{"formula": "skutterudite rhodium triarsenide", "xc": "r²SCAN", "isotropic shear modulus [GPa]": 83.5, "isotropic Young's modulus [GPa]": 206, "isotropic Poisson's ratio": 0.232, "elastic constant C11 [GPa]": 248, "elastic constant C12 [GPa]": 67.8, "elastic constant C13 [GPa]": 67.8}
{"formula": "chalcopyrite zinc tin phosphide", "xc": "LDA", "isotropic shear modulus [GPa]": 43.1, "isotropic Young's modulus [GPa]": 109, "isotropic Poisson's ratio": 0.267, "elastic constant C11 [GPa]": 116, "elastic constant C12 [GPa]": 59.1, "elastic constant C13 [GPa]": 58.9}
{"formula": "triclinic copper tungstate", "sg": "P-1, #2", "xc": "rev-vdW-DF2", "isotropic shear modulus [GPa]": 52.3, "isotropic Young's modulus [GPa]": 135, "isotropic Poisson's ratio": 0.288, "elastic constant C11 [GPa]": 169, "elastic constant C12 [GPa]": 102, "elastic constant C13 [GPa]": 94.9}
{"formula": "layered lithium cobalt oxide", "xc": "GGA-PBE", "isotropic shear modulus [GPa]": 83.0, "isotropic Young's modulus [GPa]": 210, "isotropic Poisson's ratio": 0.262, "elastic constant C11 [GPa]": 344, "elastic constant C12 [GPa]": 101, "elastic constant C13 [GPa]": 64.5, "measured": "shear modulus 80 GPa (pulse-echo ultrasound), Young's modulus 191 GPa (nanoindentation), Poisson's ratio 0.24 (pulse-echo ultrasound)"}
{"formula": "1T-vanadium diselenide", "xc": "optB86b-vdW", "isotropic shear modulus [GPa]": 28.2, "isotropic Young's modulus [GPa]": 68.8, "isotropic Poisson's ratio": 0.220, "elastic constant C11 [GPa]": 129, "elastic constant C12 [GPa]": 21.6, "elastic constant C13 [GPa]": 19.4}
{"formula": "Ti4Ni2O", "sg": "Fd-3m", "xc": "BEEF-vdW", "isotropic shear modulus [GPa]": 72.0, "isotropic Young's modulus [GPa]": 189, "isotropic Poisson's ratio": 0.311, "elastic constant C11 [GPa]": 265, "elastic constant C12 [GPa]": 118, "elastic constant C13 [GPa]": 118, "measured": "Ti4Ni2O (phase not stated): Young's modulus 261.9 GPa (reaction phase in brazed joint, nanoindentation)"}
{"formula": "rocksalt hafnium nitride", "sg": "Fm-3m, #225", "xc": "optB88-vdW", "isotropic shear modulus [GPa]": 154, "isotropic Young's modulus [GPa]": 390, "isotropic Poisson's ratio": 0.266, "elastic constant C11 [GPa]": 602, "elastic constant C12 [GPa]": 116, "elastic constant C13 [GPa]": 116, "measured": "shear modulus 174 GPa (rock salt), Young's modulus 530 GPa (fcc), Poisson's ratio 0.25 (cubic), C11 679 GPa (295 K, neutron scattering), C12 119 GPa (rock salt)"}
{"formula": "AgAuTe4", "sg": "P2/c, #13", "xc": "HSE06+D3", "isotropic shear modulus [GPa]": 26.3, "isotropic Young's modulus [GPa]": 66.1, "isotropic Poisson's ratio": 0.258, "elastic constant C11 [GPa]": 76.3, "elastic constant C12 [GPa]": 36.9, "elastic constant C13 [GPa]": 27.9}
{"formula": "alpha-NiS", "sg": "P63/mmc", "xc": "B3LYP", "isotropic shear modulus [GPa]": 44.5, "isotropic Young's modulus [GPa]": 116, "isotropic Poisson's ratio": 0.300, "elastic constant C11 [GPa]": 169, "elastic constant C12 [GPa]": 67.8, "elastic constant C13 [GPa]": 57.2}
{"formula": "AlB2-type hafnium diboride", "xc": "r2SCAN0", "isotropic shear modulus [GPa]": 274, "isotropic Young's modulus [GPa]": 612, "isotropic Poisson's ratio": 0.117, "elastic constant C11 [GPa]": 661, "elastic constant C12 [GPa]": 58.0, "elastic constant C13 [GPa]": 119, "measured": "shear modulus 236 GPa (hexagonal, average shear modulus), Young's modulus 500 GPa (298 K), Poisson's ratio 0.12 (298 K)"}
{"formula": "PrFe4P12", "sg": "Im-3", "xc": "rVV10", "isotropic shear modulus [GPa]": 111, "isotropic Young's modulus [GPa]": 264, "isotropic Poisson's ratio": 0.188, "elastic constant C11 [GPa]": 295, "elastic constant C12 [GPa]": 64.1, "elastic constant C13 [GPa]": 64.1}
{"formula": "NdB6 (neodymium hexaboride)", "sg": "Pm-3m, #221", "xc": "r2SCAN0", "isotropic shear modulus [GPa]": 118, "isotropic Young's modulus [GPa]": 292, "isotropic Poisson's ratio": 0.240, "elastic constant C11 [GPa]": 501, "elastic constant C12 [GPa]": 29.9, "elastic constant C13 [GPa]": 29.9, "measured": "C11 469 GPa (single crystal, 200 K, ultrasonic), C12 73 GPa (single crystal, 200 K, ultrasonic)"}
{"formula": "cubic Laves phase Cr2Zr", "xc": "r2SCAN+rVV10", "isotropic shear modulus [GPa]": 58.9, "isotropic Young's modulus [GPa]": 139, "isotropic Poisson's ratio": 0.184}
{"formula": "tetragonal tungsten disilicide", "sg": "I4/mmm, #139", "xc": "LAK", "isotropic shear modulus [GPa]": 206, "isotropic Young's modulus [GPa]": 476, "isotropic Poisson's ratio": 0.158, "elastic constant C11 [GPa]": 450, "elastic constant C12 [GPa]": 117, "elastic constant C13 [GPa]": 94.7, "measured": "shear modulus 204 GPa, Young's modulus 468 GPa, Poisson's ratio 0.14, C11 442.8 GPa, C12 121.7 GPa, C13 81 GPa"}
{"formula": "ZrSi2", "sg": "Cmcm", "xc": "r2SCAN+rVV10", "isotropic shear modulus [GPa]": 103, "isotropic Young's modulus [GPa]": 245, "isotropic Poisson's ratio": 0.193, "elastic constant C11 [GPa]": 253, "elastic constant C12 [GPa]": 79.3, "elastic constant C13 [GPa]": 89.7, "measured": "Young's modulus 270 GPa (orthorhombic), Poisson's ratio 0.22"}
{"formula": "Tb3Fe5O12 garnet", "xc": "revPBE", "isotropic shear modulus [GPa]": 64.2, "isotropic Young's modulus [GPa]": 167, "isotropic Poisson's ratio": 0.298, "elastic constant C11 [GPa]": 222, "elastic constant C12 [GPa]": 95.7, "elastic constant C13 [GPa]": 95.7}